compound, symmetry, system, functional, remark, result, experiment
Zr3AuAl3Si2, "P-62m, No. 189", -, r2SCAN, -, energy above the convex hull 96 meV/atom; atomisation energy per atom 5.18 eV atom⁻¹; DOS at the Fermi level 0.58 per eV per atom; unrenormalized Sommerfeld coefficient γ_0 12.33 mJ/(mol K²); ρ 6.46 g cm⁻³; formation energy with SOC -0.682 eV atom⁻¹, -
Ti2V4CoGa3, "R-3m, No. 166", "double counting: fixed, bands: pbesol, kelvin: 600", PBEsol+DMFT at 600 K with a fixed double counting, -, "smaller of the magnetic-ion shares of the valence and conduction band edge states in DMFT, taken as 0 when no gap exists or a wide band sets it 0.00 %; electronic heat capacity coefficient by DMFT 44 mJ/(mol K²)", -
Hf2CoGa3, Cm, -, r2SCAN, -, energy above the convex hull 59 meV/atom; atomisation energy per atom 4.80 eV atom⁻¹; DOS at the Fermi level 0.43 per eV per atom; unrenormalized Sommerfeld coefficient γ_0 6.00 mJ/(mol K²); ρ 10.71 g cm⁻³; formation energy with SOC -0.469 eV atom⁻¹, -
Zr2Al, "I4/mcm, No. 140", -, r2SCAN, -, energy above the convex hull 47 meV/atom; atomisation energy per atom 5.35 eV atom⁻¹; DOS at the Fermi level 0.94 per eV per atom; unrenormalized Sommerfeld coefficient γ_0 6.63 mJ/(mol K²); ρ 5.51 g cm⁻³, Zr2Al (phase not stated): density 5.654 g/cm³ (X-ray density)
ScAu4Si2, "Cmmm, No. 65", -, r2SCAN, -, energy above the convex hull 80 meV/atom; atomisation energy per atom 4.20 eV atom⁻¹; DOS at the Fermi level 0.30 per eV per atom; unrenormalized Sommerfeld coefficient γ_0 4.97 mJ/(mol K²); ρ 11.97 g cm⁻³; formation energy with SOC -0.354 eV atom⁻¹, -
La2GeTe, R-3m, -, r2SCAN+rVV10, -, energy above the convex hull 0.0 meV/atom; atomisation energy per atom 5.25 eV atom⁻¹; DOS at the Fermi level 0.09 per eV per atom; unrenormalized Sommerfeld coefficient γ_0 0.80 mJ/(mol K²); ρ 6.10 g cm⁻³; formation energy with SOC -1.493 eV atom⁻¹, -
V3Ga2N, P4132, -, r2SCAN, -, vibrational entropy S_vib at T = 50 K 4.8 J/(mol K); vibrational entropy S_vib at T = 100 K 30.0 J/(mol K); vibrational entropy S_vib at T = 200 K 89.4 J/(mol K); vibrational entropy S_vib at T = 298 K 136.8 J/(mol K); vibrational entropy S_vib at T = 600 K 232.2 J/(mol K); vibrational entropy S_vib at T = 1000 K 306.6 J/(mol K), -
BaCu2Ga, "P63/mmc, No. 194", -, r2SCAN, -, energy above the convex hull 4 meV/atom; atomisation energy per atom 3.42 eV atom⁻¹; DOS at the Fermi level 0.48 per eV per atom; unrenormalized Sommerfeld coefficient γ_0 4.56 mJ/(mol K²); ρ 6.18 g cm⁻³, -
La8CoRh2Ir, P2/m, -, r2SCAN, -, energy above the convex hull 51 meV/atom; atomisation energy per atom 4.97 eV atom⁻¹; DOS at the Fermi level 0.81 per eV per atom; unrenormalized Sommerfeld coefficient γ_0 22.8 mJ/(mol K²); ρ 6.66 g cm⁻³; formation energy with SOC -0.447 eV atom⁻¹, -
ZrNiIn2, "Cmcm, No. 63", -, r2SCAN, -, energy above the convex hull 84 meV/atom; atomisation energy per atom 4.12 eV atom⁻¹; DOS at the Fermi level 0.43 per eV per atom; unrenormalized Sommerfeld coefficient γ_0 4.08 mJ/(mol K²); ρ 8.40 g cm⁻³, -
RuIr2, "Immm, No. 71", -, r2SCAN, -, energy above the convex hull 7 meV/atom; atomisation energy per atom 6.89 eV atom⁻¹; DOS at the Fermi level 0.88 per eV per atom; unrenormalized Sommerfeld coefficient γ_0 6.21 mJ/(mol K²); ρ 19.25 g cm⁻³; formation energy with SOC -0.047 eV atom⁻¹, -
EuRh2P2, "I4/mmm, No. 139", -, r2SCAN, -, energy above the convex hull 70 meV/atom; atomisation energy per atom 5.06 eV atom⁻¹; DOS at the Fermi level 0.78 per eV per atom; unrenormalized Sommerfeld coefficient γ_0 9.20 mJ/(mol K²); ρ 8.73 g cm⁻³, -
NbMn4Mo5, P4/mmm, -, PBEsol+DMFT, doubtful: the result may owe much to the strain of another method's geometry, Sommerfeld constant 102.0 mJ/(mol K²), -
Pd2AuAl2, "Cmc21, No. 36", -, r2SCAN, -, energy above the convex hull 81 meV/atom; atomisation energy per atom 4.42 eV atom⁻¹; DOS at the Fermi level 0.32 per eV per atom; unrenormalized Sommerfeld coefficient γ_0 3.75 mJ/(mol K²); ρ 10.05 g cm⁻³; formation energy with SOC -0.671 eV atom⁻¹, -
NiGe2, "Cmce, No. 64", -, r2SCAN, -, constant-volume heat capacity at 50 K 20.7 J/(mol K); constant-volume heat capacity at 100 K 48.9 J/(mol K); constant-volume heat capacity at 200 K 66.6 J/(mol K); constant-volume heat capacity at 298 K 70.8 J/(mol K); constant-volume heat capacity at 600 K 73.8 J/(mol K); constant-volume heat capacity at 1000 K 74.4 J/(mol K), -
Nb2Mo4Zn3C3, "C2/c, No. 15", -, r2SCAN, -, energy above the convex hull 95 meV/atom; atomisation energy per atom 5.41 eV atom⁻¹; DOS at the Fermi level 0.46 per eV per atom; unrenormalized Sommerfeld coefficient γ_0 13.1 mJ/(mol K²); ρ 8.20 g cm⁻³, -
CaYO(BO3), "Pnma, No. 62", -, r2SCAN, -, constant-volume heat capacity at 50 K 14.7 J/(mol K); constant-volume heat capacity at 100 K 49.7 J/(mol K); constant-volume heat capacity at 200 K 96.6 J/(mol K); constant-volume heat capacity at 298 K 121.8 J/(mol K); constant-volume heat capacity at 600 K 154.0 J/(mol K); constant-volume heat capacity at 1000 K 165.9 J/(mol K), -
IZO glass (In:Zn = 66:34), -, -, r2SCAN+rVV10, a learned potential made the glass, vibrational entropy at 300 K 2.79 k_B per atom; phonon zero-point energy 58.6 meV/atom, -
MgZr6Zn2, C2/m, -, r2SCAN, -, energy above the convex hull 87 meV/atom; atomisation energy per atom 4.37 eV atom⁻¹; DOS at the Fermi level 0.87 per eV per atom; unrenormalized Sommerfeld coefficient γ_0 18.36 mJ/(mol K²); ρ 6.19 g cm⁻³, -
SrPd4AlSn2, "R-3m, No. 166", -, r2SCAN, -, energy above the convex hull 80 meV/atom; atomisation energy per atom 4.24 eV atom⁻¹; DOS at the Fermi level 0.41 per eV per atom; unrenormalized Sommerfeld coefficient γ_0 7.76 mJ/(mol K²); ρ 8.04 g cm⁻³; formation energy with SOC -0.691 eV atom⁻¹, -
BeP2, P21/c, -, r2SCAN, -, constant-volume heat capacity at 50 K 4.2 J/(mol K); constant-volume heat capacity at 100 K 16.8 J/(mol K); constant-volume heat capacity at 200 K 40.8 J/(mol K); constant-volume heat capacity at 298 K 54.6 J/(mol K); constant-volume heat capacity at 600 K 68.7 J/(mol K); constant-volume heat capacity at 1000 K 72.6 J/(mol K), -
amorphous Ge36As28Te26S10, -, -, r2SCAN+rVV10, a learned potential made the glass, vibrational entropy at 300 K 4.81 k_B per atom; phonon zero-point energy 27.0 meV/atom, -
Tm2Ge2O7, P41212, -, r2SCAN, -, constant-volume heat capacity at 50 K 35 J/(mol K); constant-volume heat capacity at 100 K 92 J/(mol K); constant-volume heat capacity at 200 K 165 J/(mol K); constant-volume heat capacity at 298 K 205 J/(mol K); constant-volume heat capacity at 600 K 251 J/(mol K); constant-volume heat capacity at 1000 K 265 J/(mol K), "heat capacity 235.1 J/(mol K) (polycrystal, 298 K, DSC at 350-1000 K)"
Ca2Eu2Bi2O, "I4/mmm, No. 139", -, r2SCAN+rVV10, -, energy above the convex hull 86 meV/atom; atomisation energy per atom 4.13 eV atom⁻¹; DOS at the Fermi level 0.10 per eV per atom; unrenormalized Sommerfeld coefficient γ_0 1.61 mJ/(mol K²); ρ 6.94 g cm⁻³; formation energy with SOC -1.666 eV atom⁻¹, -